Calculated properties

Sr2ErRuO6 (space group P21/c) by r²SCAN (remark: 4f levels left out) => E above hull 0.0 meV/atom, density 6.64 g/cm³, total moment (4f moments not included) 0.00 μB per formula unit
Rb$_2$Sc$_4$O$_7$ (rubidium scandium oxide) (space group No. 162) by r²SCAN => E above hull 31 meV/atom, cohesive energy 6.16 eV/atom, density 4.05 g/cm³
Pb$_5$Mn$_3$Cl$_{16}$ (lead manganese chloride) (space group No. 8) by r²SCAN+U+rVV10 => E above hull 78 meV/atom, density 4.19 g/cm³, formation energy with SOC -1.339 eV/atom
RbCuMoCl$_6$ (rubidium copper molybdenum chloride) (space group No. 5) by r²SCAN+U+rVV10 => E above hull 40 meV/atom, density 3.01 g/cm³
C$_{18}$H$_{15}$N$_3$O$_4$ (space group No. 2) by r²SCAN+rVV10 => E above hull 252 meV/atom, cohesive energy 5.16 eV/atom, density 1.52 g/cm³
V3SbO9 (space group Cc) by r²SCAN => E above hull 32 meV/atom, cohesive energy 5.51 eV/atom, density 3.17 g/cm³, formation energy with SOC -2.265 eV/atom
C3H5LiO4 (space group P21/c) by r²SCAN+rVV10 => E above hull 155 meV/atom, cohesive energy 4.61 eV/atom, density 1.58 g/cm³
RbAgS3 (space group C2/c) by r²SCAN+rVV10 => E above hull 57 meV/atom, cohesive energy 3.15 eV/atom, density 3.71 g/cm³
huntite-type cerium scandium borate by r²SCAN+U => E above hull 0.0 meV/atom, density 3.82 g/cm³
C$_{16}$H$_{14}$O$_4$S (space group No. 2) by r²SCAN+rVV10 => E above hull 212 meV/atom, cohesive energy 5.08 eV/atom, density 1.43 g/cm³
AgXe$_2$F$_{10}$P (space group No. 140) by r²SCAN+rVV10 => E above hull 0.0 meV/atom, cohesive energy 2.85 eV/atom, density 4.60 g/cm³, formation energy with SOC -1.745 eV/atom
BaLa2GeN4 (space group Cmcm) by r²SCAN => E above hull 51 meV/atom, cohesive energy 5.17 eV/atom, density 6.34 g/cm³
Ra$_4$CaSe$_5$ (radium calcium selenide) (space group No. 166) by r²SCAN+rVV10 => E above hull 42 meV/atom, cohesive energy 4.47 eV/atom, density 6.10 g/cm³, formation energy with SOC -2.227 eV/atom
HfWO$_4$ (hafnium tungsten oxide) (space group No. 65) by r²SCAN+U (remark: One compound that might be among its lowest competing phases, W8O21 (from the Materials Project, space group Pbam, with 116 atoms in its primitive cell), went uncalculated, so the energy above the hull may be too low) => E above hull 67 meV/atom
Sr$_2$La$_2$O$_5$ (strontium lanthanum oxide) (space group No. 64) by r²SCAN => E above hull 60 meV/atom, cohesive energy 6.16 eV/atom, density 6.17 g/cm³
ordered In$_{0.75}$Ga$_{0.25}$N (space group No. 8) by r²SCAN => E above hull 47 meV/atom, cohesive energy 3.84 eV/atom, density 6.74 g/cm³
Li$_3$Tb$_2$HoSe$_6$ (lithium terbium holmium selenide) (space group No. 12) by r²SCAN (remark: 4f levels left out) => E above hull 0.0 meV/atom, density 5.84 g/cm³
ordered Rb$_{0.4}$Na$_{0.6}$I (space group No. 12) by r²SCAN+rVV10 => E above hull 22 meV/atom, cohesive energy 2.78 eV/atom, density 3.67 g/cm³, formation energy with SOC -1.531 eV/atom
FrGa3I8 (space group C2/m) by r²SCAN+rVV10 => E above hull 52 meV/atom, density 4.39 g/cm³, formation energy with SOC -0.693 eV/atom
SrCeP$_2$ (strontium cerium phosphide) (space group No. 166) by r²SCAN+rVV10 => E above hull 0.0 meV/atom, cohesive energy 4.85 eV/atom, density 4.54 g/cm³
V$_2$F$_7$ (vanadium fluoride) (space group No. 4) by r²SCAN+U => E above hull 66 meV/atom, density 3.06 g/cm³
CsGdBeTe$_3$ (cesium gadolinium beryllium telluride) (space group No. 63) by r²SCAN+rVV10 => E above hull 29 meV/atom, cohesive energy 3.97 eV/atom, density 5.38 g/cm³, formation energy with SOC -1.216 eV/atom
manganochromite (manganese(II) chromite) by r²SCAN+U => E above hull 0.0 meV/atom, density 4.91 g/cm³ [measured: density = 4870 kg/m³]
LiBa$_2$CoH$_6$ (lithium barium cobalt hydride) (space group No. 164) by r²SCAN => E above hull 25 meV/atom, cohesive energy 2.98 eV/atom, density 4.56 g/cm³